Crystal, Space group, Case, observed, Functional, Remark, Result
PdIn, Pm-3m, -, -, PET-OMAD-S (machine-learned potential), -, G_Hill 35.70 GPa; Young's modulus (Voigt–Reuss–Hill average) 97.89 GPa; C11 149.7 GPa; C12 114.8 GPa; C44 57.46 GPa; ν_VRH 0.371
Mn3As2, #224, -, -, r2SCAN, -, mass per unit volume 5.14 g/cm^3; cohesive energy of the solid 3.41 eV/atom
O3-RhNaO2, #166, (0001) plane strained biaxially by -4.5%, unstrained RhNaO2 (R-3m): volume 10.75 Å³/atom (diffraction), PET-OMat-S (machine-learned potential), -, volume per atom 10.6 Å3/atom
CdNaSi, #129, -, -, PBEsol, -, mass per unit volume 4.027 g/cm^3; mean nearest-neighbour distance 2.843 Å; lattice parameter a 4.254 Å; c-axis lattice parameter 7.451 Å; mean distance d_avg of the 4 nearest atoms from the Cd site 2.733 Å
HgZn3Se4, #215, -, -, Stillinger-Weber (force field), -, formation energy referenced to the F-43m phases of ZnSe and HgSe 9.865 meV per atom
Se4O12, #82, -, "SeO3 (tetragonal, P-421c): formation enthalpy -167 kJ/mol", r²SCAN+D4, -, formation energy per atom -0.39 eV/atom
B1 MgS, -, "ε_[001] = +1%, uniaxial", unstrained MgS (Fm-3m): volume 17.61 Å³/atom (diffraction), SevenNet-0 (machine-learned potential), -, volume per atom 17.9 Å3/atom
Ni8Mo, #139, -, -, PBE, -, formation energy per atom -0.05 eV/atom
ε-FeSi-type NiSi(001) surface, -, 13.4 Å thick film, -, LDA, doubtful: it includes the strain energy of another functional's geometry, specific surface energy 1.15 J m-2
Ga2Nb(013) surface, #62, -, -, RPBE, -, RPBE ΔE_ads(*H) -0.49 eV; RPBE ΔE_ads(*N) -0.71 eV; RPBE adsorption energy difference E_ads(H) − E_ads(N) 0.22 eV
Li2NiCoO4, P-1, -, -, r2SCAN, -, max. atomic moment 1.58 Bohr magnetons; magnetization 0.36 T; absolute DOS spin polarization at EF 61 %; energy change from FM to the most stable non-FM ordering 21 meV per magnetic atom
NbVCN, #25, -, -, PBEsol, without LO-TO splitting, highest optical phonon frequency at Γ 635 cm⁻¹
GeCl2, #15, -, -, HSE06, -, calculated band-gap energy 2.91 eV
WTa2Bi2K2O12, #40, -, -, r2SCAN, -, total magnetic moment per atom 0.00 μB per atom
B2 HgLi, -, -, -, "r²SCAN, from the optical spectrum", -, "ωp,intra 8.39 eV"
CuAgIrRu, #156, -, -, r2SCAN, -, volume per atom 14.2 Å3/atom
BeCsP, #12, -, -, r2SCAN, -, optical permittivity ε_opt 5.17; wavenumber of the lowest optical phonon at the Γ point 37 cm⁻¹; wavenumber of the highest vibrational mode at the Brillouin zone center with TO–LO splitting 679 cm⁻¹
MoSiC2, #160, -, -, PET-OMAD-S (machine-learned potential), -, min. optical phonon freq. at Γ (imag. as negative) 144.5 cm⁻¹
Al4SbAs3, #215, -, -, PBEsol, doubtful, "average high-frequency dielectric constant 10.68; n_avg (long-wavelength limit, mean over directions) 3.269"
Mo, -, "(111) surface slab, thickness: approx. 13 Å", -, WC, -, density of electronic states g(E) within roughly 0.2 eV on either side of the Fermi level 0.848 states/eV per atom
CuMoO4, I-4, -, -, r²SCAN+U, -, mass per unit volume 3.91 g/cm^3; formation energy with respect to competing phases 57 meV per atom
marcasite-type RuAs2, -, 6 GPa, RuAs2 (Pnnm) at ambient pressure: band gap 0.8 eV, GW (G₀W₀@PBEsol), -, calculated band-gap energy 0.79 eV
Rb2PoI6, I4/m, -, -, r²SCAN+rVV10, -, mass per unit volume 4.82 g/cm^3; formation energy with respect to competing phases -58 meV per atom; cohesive energy of the solid 2.37 eV/atom
Co2TeO6, #18, NM calculation, -, r²SCAN+U, -, mass per unit volume 6.60 g/cm^3